r2SCAN+rVV10 run on InBiBa2S5 in Cmc21, orthorhombic, (100) face, terminated by InBiBa2S5 over InBiBa2S5, from the bulk band edges finished: E_vac − E_CBM = 3.26 eV
DFT-r2SCAN run on WCuO3 in Cmmm, orthorhombic finished: crystallographic density Dx = 7.49 g/cm3, energy above the convex hull of competing phases = 99 meV atom⁻¹, crystal binding energy relative to isolated atoms = 5.83 eV per atom, N(EF) = 0.22 per eV per atom
r2SCAN+U run on TaNiLaSrO6 in Pc, monoclinic, (010) face finished: valence band maximum below the vacuum level = 6.00 eV
DFT-r2SCAN run on IrHfSb in P4/nmm, tetragonal finished: crystallographic density Dx = 12.35 g/cm3, mean nearest-neighbour distance = 2.756 angstrom
DFT-r2SCAN run on Sn5Sb in P6/mmm, hexagonal finished: σ_abs/V for a small spherical nanoparticle in water at λ = 400–700 nm = 4.9 μm²/μm³, σ_abs/V for a small spherical nanoparticle in water at λ = 700–1350 nm = 1.7 μm²/μm³
r2SCAN+rVV10 shifted to the HSE06 gap run on InTlF2 in P4mm, tetragonal finished: long-wavelength refractive index = 2.54, electronic dielectric constant = 6.48, n(589 nm) = 2.92, long-wavelength birefringence = 0.426, refractive-index anisotropy at 589 nm = 0.680, photon energy at which the direct absorption coefficient reaches 1 μm⁻¹ = 1.57 eV
DFT-r2SCAN run on AuZr2Mg in P4mm, tetragonal finished: C11 = 141 GPa, C12 = 37.5 GPa, C13 = 70.7 GPa, C33 = 118 GPa, C44 = 64.2 GPa, C66 = 32.8 GPa
DFT-PBEsol run on strontium orthoplumbate in P21/m, monoclinic finished: lowest optical phonon frequency at Γ (imaginary shown as negative) = -105.3 cm-1, mean high-frequency relative permittivity = 3.899, isotropically averaged refractive index n(λ → ∞) = 1.975
DFT-r2SCAN run on Co in place of Ni at the interface of NiGe(001) on Ge(001), 1.03×10¹⁴ per cm² (remark: the Fermi level reaches a band edge; an idealized interface; this method failed its lab check) finished: change in the conduction-band Schottky barrier with dopant segregation (doped − undoped) = 0.00 eV
r2SCAN+SOC run on USrBa2O6 in P21/c, monoclinic, n-type carriers (remark: The electrons are so heavy that they may hop rather than move in bands, which the calculation assumes) finished: maximum power factor divided by relaxation time at 300 K = 0.32 ×10¹⁰ W/(m K² s), maximum power factor divided by relaxation time at 600 K = 0.17 ×10¹⁰ W/(m K² s), maximum power factor divided by relaxation time at 900 K = 0.12 ×10¹⁰ W/(m K² s)
DFT-HSE06 run on PaIn2RbBr8 in P2/m, monoclinic finished: calculated smallest direct band-gap energy Eg,dir = 1.65 eV, calculated band-gap energy (incl. SOC) = 1.42 eV, calculated minimum direct band gap with spin-orbit coupling = 1.45 eV
DFT-r2SCAN run on Ga2AuSc3 in P4/mmm, tetragonal finished: mean density of states in a window of roughly ±0.2 eV centred on EF = 0.634 states/eV per atom, direction-averaged ωp = 3.435 eV, intraband plasma frequency ωp (E ∥ ab) = 3.730 eV, ωp ∥ c = 2.752 eV, direction-averaged resistivity scaling figure of merit (ρ0λ) = 18.59 10⁻¹⁶ Ω m², (ρλ)_ab = 15.66 10⁻¹⁶ Ω m²
DFT-r2SCAN run on barium magnesium fluoride in Cmcm, orthorhombic finished: calculated band-gap energy = 8.16 eV; vs observed: BaMgF4 (Cmc21): optical gap 9.5 eV (absorption onset from transmission and excitation spectra)
DFT-r2SCAN run on MgBa2Te3O12 in R-3m, rhombohedral finished: energy above the convex hull = 55 meV atom⁻¹, crystal binding energy relative to isolated atoms = 4.43 eV per atom, crystallographic density Dx = 5.53 g/cm3, E_form (SOC) = -1.824 eV per atom
DFT-HSE06 run on CdB3O3(OH)5·H2O in P-1, triclinic finished: calculated smallest direct band-gap energy Eg,dir = 6.45 eV, calculated band-gap energy (incl. SOC) = 6.39 eV
DFT-r2SCAN run on Sn3Ti2 in Cmce, orthorhombic finished: average partial charge on titanium by Bader partitioning = 0.98 e, average partial charge on tin by Bader partitioning = -0.65 e
HSE06+BSE run on ZrGe2O6 in P-31m finished: electron–hole binding energy of the lowest direct excitonic state = 0.620 eV, lowest bright exciton energy = 4.929 eV, refractive index at 589 nm including excitonic effects = 2.142
DFT-r2SCAN run on Ba2PtH6 in Cmce, at 300 K finished: percentage ratio of third-order to harmonic forces under classical thermal sampling = 23, Γ_4ph as a percentage of Γ_total for heat-carrying phonons = 12
DFT-r2SCAN run on AsOF in Cc, monoclinic, +3% isotropic strain within the (100) plane finished: calculated min. direct gap = 4.755 eV
DFT-r2SCAN run on Ta5InS8 in C2/m, monoclinic finished: volume per atom = 18.9 A^3/atom
DD-RSH-CAM run on Mg2Cd2TeSe3 in C2, Mg vacancy (remark: further charges may be stable) finished: E(3+/2+) - E_VBM = 0.21 eV, E_CBM - E(3+/2+) = 2.80 eV, E(2+/0) - E_VBM = 1.08 eV, E_CBM - E(2+/0) = 1.93 eV, E(0/1-) - E_VBM = 1.44 eV, E_CBM - E(0/1-) = 1.58 eV
r2SCAN+rVV10 run on AlP(100) (F-43m) with a BaO2(001) (I4/mmm) overlayer finished: shortest interfacial contact distance = 1.58 angstrom, interface dipole = -3.54 eV
r2SCAN+rVV10 run on AuAgBaSe2 in Cmme, orthorhombic finished: avg. Bader vol. (Ag) = 19.2 Å3, avg. Bader vol. (Ba) = 26.6 Å3, avg. Bader vol. (Au) = 23.5 Å3, avg. Bader vol. (Se) = 28.1 Å3
r2SCAN+U+rVV10 run on Mo4Ni3O15 in Cc, monoclinic finished: heat of formation = -1.72 eV per atom